Simulation summary

Experimentally, CuSO4 (Pnma) has a volume of 11.30 Å³/atom (diffraction). Calculations on CuSO4 (C2/c) with r2SCANh yield a volume of 12.7 Å³ per atom.
As measured, CdS (phase not stated) has a surface ionisation energy of 6.7 eV (single crystal, (110) face, 1x1 surface). Calculations on the (110) surface of zinc-blende CdS (F-43m) (10.3 Å film) with PBEsol yield a surface ionization energy of 5.95 eV.
Calculations on Bi2BrCl (C2/m) with r2SCAN+rVV10 yield a density of 6.78 g/cm³, an energy above competing phases of 105 meV/atom, a cohesive energy of 2.54 eV/atom and a states at Fermi level of 0.09 per eV per atom.
Experimentally, BeNi (Pm-3m) has a density of 6.252 g/cm³ (X-ray density). Calculations on B2 BeNi with r2SCAN+rVV10 yield a density of 6.53 g/cm³, a cohesive energy of 4.86 eV/atom and a states at Fermi level of 0.53 per eV per atom.
With r2SCAN, we obtain for TbSeS (P21/c) a density of 6.89 g/cm³, an energy above competing phases of 35 meV/atom and a states at Fermi level of 0.07 per eV per atom.
As measured, unstrained CaF2 (fluorite, Fm-3m) has a static permittivity of 6.7 (at 640 kHz). Calculations on CaF2 (Fm-3m) (+2.25% shear strain between [001] and [110]) with revPBE yield a static dielectric constant of 9.9.
With a learned potential, quasi-harmonic to first order, on a structure that the potential relaxed and DFT didn't, we obtain for La5Ru3Al2 (I213) a mean linear thermal expansion at 300 K by a learned potential of 9.2 10⁻⁶/K, a mean linear thermal expansion from 300 to 1000 K by a learned potential of 9.4 10⁻⁶/K, a mean Grüneisen parameter at 300 K by a learned potential of 1.26, a thermal pressure coefficient at 300 K by a learned potential of 2.05 MPa/K, a thermal expansion along a at 300 K by a learned potential of 9.2 10⁻⁶/K and a thermal expansion along b at 300 K by a learned potential of 9.2 10⁻⁶/K.
With r2SCAN+rVV10, we obtain for ZnIBr (I212121) a density of 4.60 g/cm³ and a cohesive energy of 2.37 eV/atom.